DFT results

[DFT (r2SCAN)] Sr2MnOS3 (space group P21): maximum magnetic moment on an individual atom = 4.07 Bohr magnetons, saturation magnetisation μ_0M_s = 0.00 T, energy gain of the FM state over the most stable alternative spin configuration = -69 meV per magnetic atom
[DFT (r2SCAN)] Mn2FeGe (space group I-4m2): maximum magnetic moment on an individual atom = 3.53 Bohr magnetons, saturation magnetisation μ_0M_s = 0.35 T, absolute value of the spin polarization at EF = 18 %, energy gain of the FM state over the most stable alternative spin configuration = -80.9 meV per magnetic atom
[DFT (r2SCAN)] PuSi (space group Pnma): maximum magnetic moment on an individual atom = 5.08 Bohr magnetons, saturation magnetisation μ_0M_s = 1.54 T, absolute value of the spin polarization at EF = 47 %, energy gain of the FM state over the most stable alternative spin configuration = 57 meV per magnetic atom [expt.: saturation moment per atom = 0.165 μB (saturation magnetisation)]
[r2SCAN+U] K2Na2Li2Co2O5 (space group P42/mnm): maximum magnetic moment on an individual atom = 2.30 Bohr magnetons, saturation magnetisation μ_0M_s = 0.00 T, energy gain of the FM state over the most stable alternative spin configuration = -90 meV per magnetic atom
[DFT (r2SCAN)] NiPd2 (space group P-3m1): maximum magnetic moment on an individual atom = 1.16 Bohr magnetons, saturation magnetisation μ_0M_s = 0.00 T, absolute value of the spin polarization at EF = 0.00 %, energy gain of the FM state over the most stable alternative spin configuration = -19 meV per magnetic atom
[DFT (r2SCAN)] Ag5In2Cl12 (space group P-1) (remark: the magnetic order is undecided): maximum magnetic moment on an individual atom = 0.20 Bohr magnetons, saturation magnetisation μ_0M_s = 0.00 T, energy gain of the FM state over the most stable alternative spin configuration = -1 meV per magnetic atom
[DFT (r2SCAN)] MnCoAl2 (space group I4/mmm) (remark: the magnetic order is undecided): maximum magnetic moment on an individual atom = 3.12 Bohr magnetons, saturation magnetisation μ_0M_s = 0.00 T, absolute value of the spin polarization at EF = 0.00 %, energy gain of the FM state over the most stable alternative spin configuration = -46 meV per magnetic atom
[DFT (r2SCAN)] HfTiAs (space group Pnma) (remark: the magnetic order is undecided): maximum magnetic moment on an individual atom = 0.29 Bohr magnetons, saturation magnetisation μ_0M_s = 0.00 T, absolute value of the spin polarization at EF = 0.00 %, energy gain of the FM state over the most stable alternative spin configuration = -1 meV per magnetic atom
[r2SCAN+rVV10] Mg12Zn3TcTe16 (space group I-43m) (remark: the magnetic order is undecided): maximum magnetic moment on an individual atom = 3.53 Bohr magnetons, saturation magnetisation μ_0M_s = 0.06 T, energy gain of the FM state over the most stable alternative spin configuration = -1 meV per magnetic atom
[DFT (r2SCAN)] NaNbTe2 (space group R-3m): maximum magnetic moment on an individual atom = 1.26 Bohr magnetons, saturation magnetisation μ_0M_s = 0.00 T, absolute value of the spin polarization at EF = 0.00 %
[r2SCAN+U] Y2MoO5 (space group Pnma) (remark: the magnetic order is undecided): maximum magnetic moment on an individual atom = 1.19 Bohr magnetons, saturation magnetisation μ_0M_s = 0.26 T, energy gain of the FM state over the most stable alternative spin configuration = -1 meV per magnetic atom
[DFT (r2SCAN)] ZrCo3Ge3 (space group R-3m) (remark: the magnetic order is undecided): maximum magnetic moment on an individual atom = 0.20 Bohr magnetons, saturation magnetisation μ_0M_s = 0.06 T, absolute value of the spin polarization at EF = 24 %, energy gain of the FM state over the most stable alternative spin configuration = 1 meV per magnetic atom
[DFT (r2SCAN)] MnGaAl3 (space group Imma): maximum magnetic moment on an individual atom = 2.29 Bohr magnetons, saturation magnetisation μ_0M_s = 0.00 T, absolute value of the spin polarization at EF = 0.00 %, energy gain of the FM state over the most stable alternative spin configuration = -52 meV per magnetic atom
[r2SCAN+U] GaAlVO4 (space group Imma): maximum magnetic moment on an individual atom = 2.13 Bohr magnetons, saturation magnetisation μ_0M_s = 0.00 T, energy gain of the FM state over the most stable alternative spin configuration = -185.1 meV per magnetic atom
[DFT (r2SCAN)] Mg3VO4 (space group Cmmm): maximum magnetic moment on an individual atom = 2.16 Bohr magnetons, saturation magnetisation μ_0M_s = 0.00 T, energy gain of the FM state over the most stable alternative spin configuration = -178 meV per magnetic atom
[r2SCAN+rVV10] CuCoAuSe3 (space group Pca21) (remark: the magnetic order is undecided): maximum magnetic moment on an individual atom = 1.11 Bohr magnetons, saturation magnetisation μ_0M_s = 0.09 T, absolute value of the spin polarization at EF = 43 %, energy gain of the FM state over the most stable alternative spin configuration = 0.0 meV per magnetic atom